Calculated properties

## Au4P2Sr (No. 166)
PBEsol results
elastic constant C33: 105.8 GPa
elastic constant C44: 16.20 GPa
Poisson's ratio (Hill average): 0.413
longitudinal speed of sound in a polycrystal: 3.095 km/s
transverse speed of sound in a polycrystal: 1.189 km/s
elastic Debye temperature: 149.8 K

## Ba3S7Sb2 (No. 15), chlorine replacing sulfur, site 8f at 0.25 0.1 0.63
DD-RSH-CAM results
transition level above valence band (+1/-1): 1.61 eV
transition level below conduction band (+1/-1): 1.68 eV

## VNi4Al3 (P4/mmm)
r2SCAN results
remark: The state that began with all its spins parallel has lost its moments, and lies 3.5 meV per spin above this order in r2SCAN, which is far less than parallel spins do in the model. So its spins don't follow the model, and none of these values can be relied on
Neel temperature: 79 K
mean field temperature: 100 K
Curie Weiss temperature: -97 K
magnon bandwidth: 85 meV

## Sc2Pt3Si2 (Pbam), electrons
HSE06+SOC results
Seebeck coefficient at 600 K (doping 1e+18 per cm³): 22 μV/K
Seebeck coefficient at 600 K (doping 1e+19 per cm³): 22 μV/K
Seebeck coefficient at 600 K (doping 1e+20 per cm³): 20 μV/K
Seebeck coefficient at 600 K (doping 1e+21 per cm³): -11 μV/K

## F6InMoRb2 (No. 225)
HSE06 results
calculated band gap: 4.16 eV

## CrO24P6Ti5 (No. 1)
r2SCAN+U results
shear modulus: 50.5 GPa
Young's modulus: 136 GPa
Poisson ratio: 0.35
density: 3.25 g/cm³
hydrostatic bulk modulus: 148 GPa
universal anisotropy index: 0.33

## BiO6SnTa (No. 163)
r2SCAN results
bulk over shear modulus: 2.25
longitudinal sound speed: 5.34 km/s
transverse sound speed: 2.82 km/s
mean sound speed: 3.15 km/s
Debye temperature: 392 K
minimum lattice thermal conductivity: 1.1 W/(m K)

## CaGa4YZn2 (No. 38), on the lattice of CaYAu2Ga4
r2SCAN results
density of states within about 0.2 eV of the Fermi level: 0.306 states/eV per atom

## YMoO3 (Pnma)
r2SCAN+DMFT at 600 K results
magnetic ions' share of the states at the poorer edge of the gap by DMFT, taken as 0 if there is no gap or a wide band sets it: 77 %

## CsN2Ta (No. 122)
r2SCAN results
volume: 21.4 Å³/atom

## IrPdPt (No. 156)
r2SCAN results
field gradient Vzz (Pd): 2.25 ×10²¹ V/m²
field gradient's asymmetry (Pd): 0.00
quadrupole coupling size (Pd): 35.8 MHz
highest NQR line (Pd): 10.8 MHz

## Cu2CdSiTe2S2 (C2)
a model fitted to full electron-phonon transport (PBEsol, on bands fitted to HSE06's, with spin-orbit coupling) results
peak power factor with electrons: 9.7 μW/(cm K²)

## As2BaSr2 (No. 164)
r2SCAN+rVV10 results
mean on site force constant (Ba): 47 N/m
mean on site force constant (Sr): 73 N/m
mean on site force constant (As): 70 N/m

## VMoO5 (vanadyl molybdate) (No. 1)
r2SCAN+U+rVV10 results
volume: 12.8 Å³/atom
experiment: VMoO5 (P4/n): volume = 13.30 Å³/atom (diffraction)

## hexagonal delafossite copper scandium oxide, samarium replacing copper, in the growth that favours it most
r2SCAN with HSE06 band edges results
formation energy with Fermi level at valence band top (charge 0): 5.26 eV

## monoclinic HfO2 (P21/c), F on O's site next to N on O's site
HSE06 results
remark: F_O–N_O(+6) may not be converged; shallow levels aren't counted
highest stable charge: 6 e

## CuNd3Si3 (No. 44)
r2SCAN results
volume: 22.6 Å³/atom

## Au4La2Pt3 (No. 69)
r2SCAN results
states at the Fermi level: 0.40 per eV per atom

## Au5Mg4Pd (No. 12)
r2SCAN results
field gradient Vzz (Pd): -6.48 ×10²¹ V/m²
field gradient's asymmetry (Pd): 0.84
quadrupole coupling size (Pd): 103 MHz
highest NQR line (Pd): 28.1 MHz

## chalcopyrite cadmium germanium arsenide
HSE06 results
calculated least direct gap: 0.52 eV
experiment: band gap = 0.57 eV

## Al3TiV2 (No. 65)
r2SCAN results
mean Bader charge (Ti): 0.88 e
mean Bader charge (V): 0.17 e
mean Bader charge (Al): -0.41 e

## MnPt2W (No. 123)
r2SCAN results
colour CIELAB (L*): 80
colour CIELAB (a*): 2
colour CIELAB (b*): 0.00
colour CIELAB (C*): 2

## BHg2KS2Se2 (No. 31)
SevenNet-l3i5 (machine-learned potential) results
lowest optical phonon at the zone centre (negative if imaginary): 20.22 cm⁻¹

## Fe3H22Mg4Yb4 (No. 215), electron carriers
HSE06+SOC results
highest power factor over relaxation time (with a coefficient of at least 100 microvolt per K, 300 K): 13 ×10¹⁰ W/(m K² s)

## K2Bi2SnS6 (C2/m)
r2SCAN+rVV10 results
electron mass (at 2° from a): 0.58 m_e
electron mass (along b): 0.62 m_e
electron mass (at 2° from the normal to the ab plane): 3.3 m_e

## C12H12F3NO3S (No. 1)
r2SCAN+rVV10 results
field gradient Vzz (N): -8.80 ×10²¹ V/m²
field gradient's asymmetry (N): 0.22
quadrupole coupling size (N): 4.35 MHz
highest NQR line (N): 3.51 MHz
field gradient Vzz (S): 6.74 ×10²¹ V/m²
field gradient's asymmetry (S): 0.07

## Cu3Mo (No. 221), on the lattice of MoZn3
PBEsol+DMFT results
largest lasting moment of a d shell in the paramagnet: 1.854 μB
largest instantaneous moment of a d shell: 2.532 μB

## monolayer PtS2 on ZrC(100)
r2SCAN+rVV10 results
unrelaxed work of separation: 0.725 J/m²
spacing: 2.84 Å
work function of the contact: 4.00 eV
change of vacuum level on adding the sheet: 0.884 eV

## Li2O(111)/LiO(0001)
r2SCAN+rVV10 with HSE06 band edges results
valence offset (film less substrate): 0.415 eV
conduction offset (film less substrate): 2.72 eV

## zincite (zinc oxide), complex of the zinc vacancy and copper replacing zinc
PBE0 results
binding energy (positive if they attract) (Cu_Zn(0) + v_Zn(+1) → Cu_Zn–v_Zn(+1)): 0.37 eV
binding energy (positive if they attract) (Cu_Zn(0) + v_Zn(0) → Cu_Zn–v_Zn(0)): 0.34 eV
binding energy (positive if they attract) (Cu_Zn(0) + v_Zn(-1) → Cu_Zn–v_Zn(-1)): 0.34 eV
binding energy (positive if they attract) (Cu_Zn(0) + v_Zn(-2) → Cu_Zn–v_Zn(-2)): 0.27 eV

## CrCsO8Te2 (No. 147)
HSE06 results
calculated band gap: 3.46 eV

## GeSi2Sn (No. 122)
HSE06 results
lattice thermal conductivity in its best direction at 300 K by the Boltzmann equation in HSE06: 59.10 W/(m K)